DFT results

r2SCAN+rVV10 predicts that C1 P2 Sr2 Y2 [P4/nmm, tetragonal] (remark: the magnetic order is undecided) has a maximum on-site magnetic moment of 0.04 μB, a saturation magnetic polarisation Js of 0.02 T and an absolute value of the spin polarization at EF of 29 %. HSE06 predicts that the Cu1 Nb1 O3(100) surface [P21/c, monoclinic] (top layer O, then CuNbO, from the bulk band edges) has a surface electron affinity of 4.26 eV. HSE06 + spin-orbit coupling predicts that n-type carriers in Ba1 Cu1 F1 S1 [P4/nmm, tetragonal] has a (PF/τ)_max (300 K) of 4.0 ×10¹⁰ W/(m K² s), a (PF/τ)_max (600 K) of 11 ×10¹⁰ W/(m K² s) and a (PF/τ)_max (900 K) of 22 ×10¹⁰ W/(m K² s). r2SCAN+U+rVV10 predicts that Br2 Cl4 Cs2 Mn1 [I4/mmm, tetragonal] has a main component Vzz of the EFG tensor at Cl of 19.3 ×10²¹ V/m², an electric field gradient asymmetry η at the chlorine nucleus of 0.01, a Cl NQCC (absolute value) of 38.0 MHz and a position of the highest-frequency peak in the chlorine NQR spectrum of 19.0 MHz. r2SCAN gives As3 Pd4 Se5 [R3, rhombohedral] (remark: metallic, and in good metals electrons carry most of the heat) a Pugh's ductility index (B/G) of 2.92, a P-wave velocity VP of 4.45 km/s, a transverse sound velocity of 2.16 km/s, a Debye velocity of 2.43 km/s, a Debye temperature of 268 K and a κph,min of 0.67 W/(m K). r2SCAN+rVV10 predicts that Cl6 In1 Tl3 [P42/m, tetragonal] has a closest In–Cl contact distance of 2.52 Å and a closest Tl–Cl contact distance of 3.15 Å. r2SCAN gives Ca3 Ga7 Ni4 [C2/m, monoclinic] a small-sphere absorption in water over the 400–700 nm range of 18 μm²/μm³ and a small-sphere absorption in water over the 700–1350 nm range of 4.7 μm²/μm³. r2SCAN+rVV10 predicts that Cs1 Cu1 Hf1 S1 Se2 [Cmcm, orthorhombic] has a heat of formation of -1.39 eV per atom. r2SCAN predicts that Sn3 Ti5 [P63/mcm, hexagonal] has a calculated density of 6.51 g cm⁻³, an E_compound − E_competing phases of -1 meV/atom, a cohesive energy of 4.54 eV per atom and a DOS at EF of 0.67 per eV per atom. r2SCAN+rVV10 predicts that Se4 Y2 Zn1 [Fd-3m, cubic] has an energy above the convex hull of 47 meV/atom, a cohesive energy of 4.78 eV per atom and a calculated density of 5.00 g cm⁻³. When Sn (alpha (diamond cubic), Fd-3m) is measured, the highest zone-centre phonon is 196.7 cm⁻¹ (film, 300 K, Raman mapping). PET-OMAD-S (machine-learned potential) predicts that alpha-Sn (remark: without LO-TO splitting) has a maximum zone-center phonon frequency (no LO-TO splitting) of 183 cm^-1. PBEsol+DMFT gives substitutional Nb on the Te site (Nb_Te) in Ag2 Se4 Te1 [Pbam, orthorhombic] (1 of 4 replaced) a largest local d moment surviving at long times in the paramagnet of 0.061 μB and a maximum equal-time d-shell moment of 1.702 μB. r2SCAN+rVV10 gives the 155Gd Mössbauer spectrum of Gd1 K1 Mg1 Se3 [Cmcm, orthorhombic] a gadolinium isomer shift δIS (rel. to source in SmPd3 matrix) of 0.51 mm/s, a Gd quadrupole interaction eQV_zz of 4.43 mm/s, a main component Vzz of the EFG tensor at Gd of 10.1 ×10²¹ V/m² and an electric field gradient asymmetry η at the gadolinium nucleus of 0.36. r2SCAN+rVV10 predicts that Cu1 P1 Sn1 [P-3m1, trigonal] has a magnetic moment of 0.00 μB per atom. HSE06 gives MnCu8 [I4/mmm] (remark: not the ground state) a mean density of states in a window of roughly ±0.2 eV centred on EF of 0.258 states/eV per atom, a spin polarization near the Fermi level of -6.38 % and a maximum atom-resolved spin moment of 4.390 μB. r2SCAN predicts that Fe1 Sb1 Te1 [P21/c, monoclinic] has an electron occupation of the 5s subshell per tellurium atom of 1.8, a mean energy of the filled tellurium 5s states measured from the Fermi level of -12.23 eV, an electron occupation of the 5p subshell per tellurium atom of 4.2 and a mean energy of the filled tellurium 5p states measured from the Fermi level of -4.03 eV. r2SCAN+rVV10 gives La8IrAs3Te4 [R-3m] a magnetic moment of 0.14 μB per atom. MS-B86bl gives Al2 Ga1 Hf2 W1 [C2/m, monoclinic] (sheared by +6.75% between the [001] and [010] axes) a theoretical energy band gap of 0.00 eV. r2SCAN + spin-orbit coupling gives Fe2 Hf2 Ti3 [C2/m, monoclinic] a Hf orbital moment for magnetization along [1 0 −0.06] of -0.001 μB. r2SCAN+U+rVV10 gives Br6 Cs3 Ti1 [C2/c, monoclinic] an electron occupation of the 5p subshell per cesium atom of 6.0, an occupied Cs 5p band center relative to the valence band maximum of -7.54 eV, an electron occupation of the 3d subshell per titanium atom of 2.4, an occupied Ti 3d band center relative to the valence band maximum of -2.03 eV, an electron occupation of the 4p subshell per bromine atom of 5.6 and an occupied Br 4p band center relative to the valence band maximum of -2.10 eV. r2SCAN+rVV10 predicts that As4 Cd1 Ga2 Ge1 [I-42m, tetragonal] has a magnetic moment of 0.00 μB per atom. r2SCAN+rVV10 shifted to the HSE06 gap predicts that UO2(H2PO2)2·H2O [P21/c, monoclinic] has an absorption threshold for vertical transitions at α = 1 μm⁻¹ of 4.64 eV, a theoretical energy difference ΔE (absorption onset minus band gap) of 0.14 eV, an absorption threshold for vertical transitions at α = 10 μm⁻¹ of 4.86 eV, a direct absorption coefficient at 589 nm of 0.00 per μm and an ideal solar cell efficiency η (thickness L = 0.5 μm, direct absorption) of 0.0 %. SevenNet-l3i5 (machine-learned potential) predicts that Hg1 Mn1 S1 Se1 [Cm, monoclinic] has a volume of 26.2 Å³ per atom. r2SCAN predicts that B1 Fe4 Pt4 Rh1 [P1, triclinic] has a heat of formation of -0.17 eV per atom.